DFT results

When half-Heusler LiNZn ((111) biaxial strain, ε = -1.5%) is calculated with PET-OMAD-S+D3(BJ) (machine-learned potential), the E_strained − E_unstrained is 3.649 meV atom⁻¹ and the average of the two in-plane principal stresses (tension taken as positive) is -4.407 GPa.
We ran the Wannier-Mott model (on r2SCAN's masses and permittivity) on BeTe (P63mc, #186) (remark: by the Wannier-Mott model) and found that its calculated exciton binding energy included in the optical gap is 0.05 eV.
When a (110)-oriented surface of C15 Mo2Zr is calculated with PBE, the surface energy γ is 2.63 J m-2.
When Al2AsSb (P-4m2, #115) ((001) biaxial strain, ε = +2%) is calculated with PBEsol (remark: without LO-TO splitting), the highest Γ-point phonon frequency is 344 1/cm.
We ran r2SCAN+U on F4LiMo (Cmmm, #65) and found that its ρ_calc is 4.14 g/cc.
We ran r2SCAN on AlH6Li2Na (R3, #146) and found that its volume is 9.5 Å3/atom.
When CaCu2O4Sr (Amm2, #38) is calculated with vdW-DF-cx, the E_form is -1.84 eV per atom.
When I2P4S3 (R3m, #160) is calculated with r2SCAN+D4, the volume is 31.7 Å3/atom. As measured, I2P4S3 (P-1) has a volume of 28.89 Å³/atom (180 K, diffraction).
We ran HSE06 on F4IKO (P4/n, #85) and found that its calculated bandgap energy is 6.97 eV.
When H5O2F (P21212) is calculated with r2SCAN+rVV10, the ρ_calc is 1.61 g/cc and the cohesive energy is 3.49 eV per atom.
When a sheet of TiSnSe4 (P2/m) (1 layer) is calculated with PBE+D3(BJ), the cleavage energy Ecl is 0.42 J m-2.
When RuCu2 (I4/mmm) is calculated with PBEsol, the D(E) averaged from about 0.2 eV below to about 0.2 eV above EF is 0.800 states/eV per atom, the average band velocity magnitude at EF is 4.225 10⁵ m/s, the direction-averaged ωp is 6.535 eV, the bare in-plane plasma frequency ωp,ab is 7.506 eV, the c-axis Drude plasma frequency is 3.932 eV and the ρ × λ (directional average) is 6.286 10⁻¹⁶ Ω m².